DFT results

When RhPdO2 (R-3m) (-2.4% uniaxial strain along [0001], other dimensions held) is calculated with PBEsol+DMFT, the calculated band-gap energy is 0.00 eV. When unstrained RhPdO2 (R-3m) is measured, the band gap is 0 eV (metallic, no gap).

We ran r2SCAN+SOC on the barium yttrium silver sulfide BaYAgS3 (Cmcm) and found that its spin splitting of the valence band is 0.00 meV, its valence-band spin-splitting strength αv is 0.00 eV Å, its SOC-induced conduction-band spin splitting is 0.00 meV and its conduction-band spin-splitting constant α is 0.00 eV Å.

When Ba4ZnIn3 intermetallic (P4/mmm) is calculated with r2SCAN, the real part of the dielectric function at 633 nm is -9.6 and the imaginary permittivity ε″ at 633 nm is 15.

We ran r2SCAN on NbSb2Si2Ta (P4mm) and found that its spectral reflectance R(λ) at 450 nm is 55 %, its spectral reflectance R(λ) at 550 nm is 48 %, its spectral reflectance R(λ) at 633 nm is 47 % and its spectral reflectance R(λ) at 650 nm is 47 %.

When V3MoMn2 intermetallic (P4/mmm) is calculated with r2SCAN, the ratio of absorption cross-section to particle volume for a small sphere suspended in water at wavelengths of 400 to 700 nm is 10 μm²/μm³ and the ratio of absorption cross-section to particle volume for a small sphere suspended in water at wavelengths of 700 to 1350 nm is 3.5 μm²/μm³.

We ran r2SCAN shifted to the HSE06 gap on γ-yttrium disilicate (P21/c) and found that its long-wavelength refractive index is 1.72, its high-frequency relative permittivity is 2.94, its refractive index at 589 nm is 1.73, its zero-frequency electronic birefringence Δn(0) is 0.048, its birefringence at 589 nm is 0.050 and its Abbe number is 64. When Y2Si2O7 (phase not stated) is measured, the refractive index is 1.731 (at 589 nm, least principal value).

When D03 AlCu3 (+0.5% uniaxial strain along [111]) is calculated with CHGNet 0.3.0 (machine-learned potential), the cell volume per atom is 12.4 A^3/atom.

We ran r2SCAN on the yttrium nickel silicide YNi6Si4 (P-6m2) and found that its unscreened plasma energy ħω_pl is 3.5 eV, its square root of the mean-square Fermi velocity is 0.34 ×10⁶ m/s, its spin-summed density of states at the Fermi energy is 0.52 per eV per atom, its λe-ph is 0.29, its transport EPC parameter is 0.30 and its λtr-weighted median phonon energy is 22 meV.